Simulation summary

With PET-MAD-S 1.6+D3(BJ) (machine-learned potential), we obtain for rhombohedral Te₂Se (R3m) (at 1.5 GPa) a V/N of 29.3 Å³ per atom.
With vdW-DF2, we obtain for tetragonal Cu₄InSn₂Sb (I4/mmm) a V/N of 23.2 Å³ per atom.
Calculations on PtSn4-type IrSn₄ (-2% uniaxial strain along [001]) with DFT (r2SCAN) yield a V/N of 23.0 Å³ per atom. In the lab, unstrained IrSn4 (I41/acd) shows a volume of 22.66 Å³/atom (diffraction).
Calculations on trigonal PbAs₄Se₇ (P-3m1) with SCAN+rVV10 yield a V/N of 23.8 Å³ per atom.
Calculations on tetragonal ordered Al₀.₅Ga₀.₅Te (P4/nmm) (-0.5% biaxial strain in the (001) plane) with DFT (r2SCAN) yield a V/N of 24.9 Å³ per atom.
With DFT (PBEsol), we obtain for tetragonal ordered Ge₀.₅Sn₀.₅Ta₂C₂ (I-4) a V/N of 15.9 Å³ per atom.
With DFT (r2SCAN), we obtain for rhombohedral EuOH (R-3m) a V/N of 13.6 Å³ per atom.
Calculations on ZnCdHg4S2Se4 (Cm) (+3% biaxial strain in the (100) plane) with Stillinger-Weber (force field) yield a V/N of 26.9 Å³ per atom.
Calculations on tetragonal ordered Cs₀.₇₅Rb₀.₂₅CaAs₀.₅Sb₀.₅ (I4mm) with SevenNet-0+D3(BJ) (machine-learned potential) yield a V/N of 38.5 Å³ per atom.
Calculations on hexagonal TiMoN₂ (P-6m2) with DFT (r2SCAN) yield a V/N of 9.8 Å³ per atom.
Calculations on monoclinic Cs₂KLaBr₆ (P2₁/c) with r2SCAN+rVV10 yield a V/N of 40.8 Å³ per atom.
Calculations on A15 V₃Pd (+0.5% uniaxial strain along [111]) with hybrid DFT (HSE06) yield a V/N of 13.5 Å³ per atom. In experiments on unstrained V3Pd (Pm-3n), the volume is 13.96 Å³/atom (diffraction).
With rev-vdW-DF2, we obtain for orthorhombic GaI (Cmcm) a V/N of 32.3 Å³ per atom.
Calculations on tetragonal Cs₃RuBr₇ (P4/mbm) with r2SCAN+rVV10 yield a V/N of 36.3 Å³ per atom.
Calculations on SrMgAgZn (R3m) with DFT (PBEsol) yield a V/N of 25.1 Å³ per atom.
With DFT (r2SCAN), we obtain for CsBiCr2O8 (P-3) a V/N of 18.8 Å³ per atom.
Calculations on tetragonal Cu₂BeO₄ (I4₁/amd) with DFT (r2SCAN) yield a V/N of 9.5 Å³ per atom.
Calculations on tetragonal LaCo₂B₂ (I4/mmm) (-1.5% uniaxial strain along [001]) with DFT (r2SCAN) yield a V/N of 13.0 Å³ per atom.
Calculations on monoclinic NaAlSe₂ (C2/c) with BLYP yield a V/N of 28.8 Å³ per atom.
Calculations on LuCoIrGe2 (I-4m2) with HISS yield a V/N of 16.0 Å³ per atom.
Calculations on La8CoMn7O24 (Pm-3m) with r2SCAN+U yield a V/N of 11.8 Å³ per atom.
Calculations on trigonal Ba₃SrZn₃F₁₄ (P31m) with DFT (PBEsol) yield a V/N of 14.7 Å³ per atom.
With r2SCAN+rVV10, we obtain for tetragonal Ba₂Sc₂Sb₂S (I4/mmm) a V/N of 30.2 Å³ per atom.
Calculations on beta-GaSe (at 1 GPa) with PBEsol+D3(BJ) yield a V/N of 22.7 Å³ per atom. Experiment gives GaSe (P63/mmc) at ambient pressure a volume of 24.13 Å³/atom (diffraction).